ScPt5B (P4/mmm) was studied in DFT-r2SCAN, where its mean interband ε″ (800–2500 nm) equals 21.

Within DFT-r2SCAN, Nb3Cr2Ru (P4/mmm) is found to have an electronic density of states at the Fermi level N(EF) of 0.47 per eV per atom.

Within DFT-r2SCAN, Al2GeS (I-42d) is found to have an averaged Al self-IFC of 144 N/m, an averaged Ge self-IFC of 189 N/m and an averaged S self-IFC of 124 N/m.

Mg2La3YO8 (Amm2) was studied in DD-r2SCANH, where its calculated electronic band gap equals 4.75 eV.

a TaO2(110)/ZrSi2(001) junction was studied in r2SCAN+rVV10, where its ideal work of separation (W_sep) equals 1.43 J/m2, its smallest cross-interface atomic separation equals 1.73 Å and its contact potential Vc equals -0.74 eV.

Within r2SCAN+U, LiPbUCl6 (P-31c) is found to have an E_VBM − E_VBM(opposite spin) of 2.48 eV and a spin splitting between the conduction band edges of 0.20 eV.

amorphous La0.5Hf0.4Bi0.1O1.7 was studied in r2SCAN+rVV10 (remark: a learned potential made the glass; this method failed its lab check; its conductivities tend to be low), where its harmonic (Allen-Feldman) thermal conductivity at 100 K equals 0.392 W/(m·K), its harmonic (Allen-Feldman) thermal conductivity at 150 K equals 0.521 W/(m·K), its harmonic (Allen-Feldman) thermal conductivity at 200 K equals 0.611 W/(m·K), its harmonic (Allen-Feldman) thermal conductivity at 250 K equals 0.672 W/(m·K), its harmonic (Allen-Feldman) thermal conductivity at 400 K equals 0.764 W/(m·K) and its harmonic (Allen-Feldman) thermal conductivity at 500 K equals 0.790 W/(m·K).

LaHg2 (P6/mmm) was studied in DFT-r2SCAN, where its average volume per atom equals 26.5 Å^3/atom. In the lab, it shows a volume of 25.83 Å³/atom (diffraction).

Within DFT-r2SCAN, CaAl2SiO4(OH)4 (I4_1/a) (at 300 kelvin) is found to have a cubic-to-harmonic force ratio in percent at classical thermal displacements of 15.

Within DFT-r2SCAN, CoRh2O4 (Fd-3m) is found to have an E_f of -1.01 eV per atom.

Within DFT-r2SCAN, the (010) face of Mn5Ge (Cmmm) (remark: on the Mn side of (010), next to Mn) is found to have a dissociative chemisorption energy of H2O with fragments on neighbouring sites at the r²SCAN level of -2.00 eV.

lanthanum(III) molybdate (P-42_1m) was studied in DFT-r2SCAN, where its energy above the hull (EAH) equals 16 meV atom⁻¹, its cohesive energy per atom equals 6.18 eV per atom and its D_calc equals 3.90 g/cm3. When La2Mo3O12 (tetragonal) is measured, the density is 4.77 g/cm³ (289 K).